Within r2SCAN, Ga2AlPAs2 (Imm2) is found to have an a-axis lattice constant of 3.961 Å, a unit-cell parameter b of 11.88 Å, a unit cell dimension c of 5.598 Å, a mass density of 4.378 g/cc and a mean nearest-neighbor separation of 2.398 Å.
Within r2SCAN, Al₂ZnSr₈ (C2/m) (remark: metallic, and in good metals electrons carry most of the heat) is found to have a ratio of bulk to shear moduli (K/G) of 1.57, a longitudinal wave speed cL of 3.31 km/s, a shear-wave speed cs of 1.94 km/s, a mean acoustic wave velocity of 2.15 km/s, a Debye temp. of 188 K and a κph,min of 0.34 W/(m K).
Within r²SCAN+rVV10, a tetragonal PrOCl(001)/rhombohedral NaYS₂(101̄4) stack is found to have an interface separation energy of 0.66 J m⁻², a minimum interfacial distance of 2.68 Å and an interfacial dipole of 0.55 eV.
TiPdF₆ (R3̄) was studied in r2SCAN, where its average phonon frequency of the Pd atoms equals 159 cm-1, its average phonon frequency of the Ti atoms equals 357 cm-1 and its average phonon frequency of the F atoms equals 296 cm-1.
Within r2SCAN, Zn₂Mg₆Ba (P4/mmm) is found to have a B0 of 37 GPa.
Within r²SCAN+rVV10, CdAg₂GeTe₃Se (Cm) is found to have an electron effective mass perpendicular to the bc plane of 0.082 m_0, an electron effective mass along [010] of 0.091 m_0 and an electron effective mass along [001] of 0.11 m_0.
Within PET-OMAD-S (machine-learned potential), ordered Cd₀.₂Hg₀.₈S₀.₂Te₀.₈ (Imm2) is found to have a cell volume per atom of 32.5 Å³/atom.
Within r²SCAN+rVV10, against HSE06's band edges, Au on Zn's site in Zn2TeSe (P-4m2) is found to have a defect acceptor level above the valence band edge of 0.76 eV and an ionization energy of the deepest defect level, measured from the nearer band edge of 0.76 eV.
Within r²SCAN+rVV10, SnSrGeBr₆ (P4₂nm) is found to have a mean net atomic charge of Sr from Bader analysis of 1.59 e, a mean net atomic charge of Sn from Bader analysis of 1.23 e, a mean net atomic charge of Ge from Bader analysis of 1.05 e and a mean net atomic charge of Br from Bader analysis of -0.64 e.
Within r2SCAN, AgP3O9 (C2221) is found to have an Ag 4d PDOS per atom integrated over occupied states of 9.1, a centroid of the occupied Ag 4d PDOS (E_VBM = 0) of -3.15 eV, a P 3p PDOS per atom integrated over occupied states of 1.1, a centroid of the occupied P 3p PDOS (E_VBM = 0) of -5.88 eV, an O 2p PDOS per atom integrated over occupied states of 5.0 and a centroid of the occupied O 2p PDOS (E_VBM = 0) of -3.10 eV.
Within r2SCAN, half-Heusler YPdBi (F-43m) is found to have a phonon band centre of 117 cm-1, a Debye characteristic temperature from the first moment of the phonon spectrum of 224 K, a widest gap in the phonon density of states of 16 cm-1, a zero-point energy correction of 21.7 meV per atom and an isochoric specific heat capacity (298 K) of 0.180 J/g·K.
Pt₃SrSi₂ (P6/mmm) was studied in r2SCAN, where its cell volume per atom equals 17.6 Å³/atom.
Within r2SCAN, AgPd₃Mn₂ (P4/mmm) is found to have a mean net atomic charge of Mn from Bader analysis of 0.82 e, a mean net atomic charge of Pd from Bader analysis of -0.57 e and a mean net atomic charge of Ag from Bader analysis of 0.07 e.
Within PET-OMAD-S+D3(BJ) (machine-learned potential), C₂H₁₂B₂N₂ (P2₁/c) (at p = 4 GPa) is found to have a cell volume per atom of 5.8 Å³/atom. Measurements on C2H12B2N2 (P21/c) at ambient pressure find a volume of 7.55 Å³/atom (100 K, diffraction).
Within HSE06, I replacing Se (I_Se) in beta-InSe (P6₃/mmc) (remark: further charges may be stable) is found to have a trap level Et − Ev (1+/0) of 1.18 eV and a donor ionization energy (1+/0) of 0.02 eV.
Within PBEsol, Mg₄CsP₃ (P4/mmm) is found to have a mass density of 2.726 g/cc, a mean nearest-neighbor separation of 2.711 Å, an a-axis lattice constant of 4.352 Å, a unit cell dimension c of 10.39 Å and a mean bond length between the Mg site and its 9 nearest neighbours of 2.892 Å.
SnPd₃Sr₂ (R3̄m) was studied in r2SCAN, where its Vzz(Sr) equals 2.53 ×10²¹ V/m², its ηQ(Sr) equals 0.00, its modulus of the strontium nuclear quadrupole coupling e²Qq/h equals 18.6 MHz, its max. NQR freq. (Sr) equals 3.11 MHz, its Vzz(Pd) equals -7.33 ×10²¹ V/m² and its ηQ(Pd) equals 0.20.
Within r2SCAN, the (0 1 0) face of PtHo₃ (Pnma) (terminated by Ho over HoPt) is found to have an isotropic surface stress f (tensile positive) of 0.2 N/m.
AlZnN (Pm) was studied in r2SCAN, where its theoretical VBM–CBM gap equals 0.00 eV.
Within PBEsol, MnPb₄Se₂Te₃ (I4mm) (+2.4% (001) biaxial strain) (remark: not the ground state) is found to have a theoretical VBM–CBM gap of 0.15 eV.
amorphous Si54Al41La5 oxide was studied in a learned potential, where its ρ equals 2.658 g/cc, its number of atoms per unit volume equals 72.142 atoms/nm³ and its average cation coordination equals 4.256.
Within HSE06 + SOC, ordered Mg₀.₅Zn₀.₅SiAs₂ (I4̄) is found to have an intrinsic Saa(900 K) of -351 μV K⁻¹ and a c-axis Seebeck coefficient αc (undoped, T = 900 K) of -117 μV K⁻¹.
SrGaTaO5 (C2/c) was studied in HSE06, where its theoretical direct gap Eg^dir equals 5.34 eV, its mass density equals 6.33 g/cc and its energy relative to competing phases equals -12 meV per atom.
Within r2SCAN, IrSnRhO₆ (P4₂nm) is found to have a shear modulus of 101 GPa, a Young's modulus of 266 GPa, a ν of 0.32, a mass density of 8.47 g/cc, an incompressibility K of 239 GPa and an elastic anisotropy (universal index) of 2.4.
Within r2SCAN, Al₄AuCuSr₂ (Amm2) is found to have a plasma frequency of 4.34 eV, a root-mean-square Fermi velocity of 6.41 ×10⁵ m/s, a resistivity–mean free path product (ρλ) of 18.0 ×10⁻¹⁶ Ω m², a ħω_p,min of 3.77 eV, a max. plasma freq. of 4.62 eV and a product of bulk resistivity and mean free path (ρ0λ) along the optimal axis of 16.9 ×10⁻¹⁶ Ω m².
AsNO (Cc) was studied in HSE06+BSE, where its binding energy of the first direct exciton equals 0.915 eV, its lowest dipole-allowed exciton energy equals 4.097 eV and its BSE refractive index at 589 nm equals 2.053.
PaFr₃Se₄ (Cmmm) was studied in r²SCAN+rVV10, where its enthalpy of formation equals -1.48 eV per atom.
PdNiY₂O₆ (P2₁/c) was studied in r²SCAN+U, where its average atomic basin volume of yttrium from Bader analysis equals 11.9 Å³, its average atomic basin volume of nickel from Bader analysis equals 8.3 Å³, its average atomic basin volume of palladium from Bader analysis equals 10.7 Å³ and its average atomic basin volume of oxygen from Bader analysis equals 11.7 Å³.
Bi₂AuPd₃Sb₆ (R3̄) was studied in r2SCAN, where its avg. Im ε_inter for λ from 800 to 2500 nm equals 44.
C₁₂H₂₄N₆O₆S₄ (P1̄) was studied in r²SCAN+rVV10, where its energy above the convex hull equals 119 meV per atom, its E_coh equals 4.38 eV per atom and its mass density equals 1.59 g/cc.
Within r²SCAN+rVV10, Cu₂BaGeTe₄ (Ama2) is found to have an enthalpy of formation of -0.56 eV per atom.
Within r2SCAN, Nd₂BaO₄ (Pnma) is found to have an electron polaron coupling constant α of 2.64, an electron polaron binding energy of 156 meV, an electron-polaron mass m_pol of 1.3 m_0 and an average energy of the polar longitudinal-optic modes of 57 meV.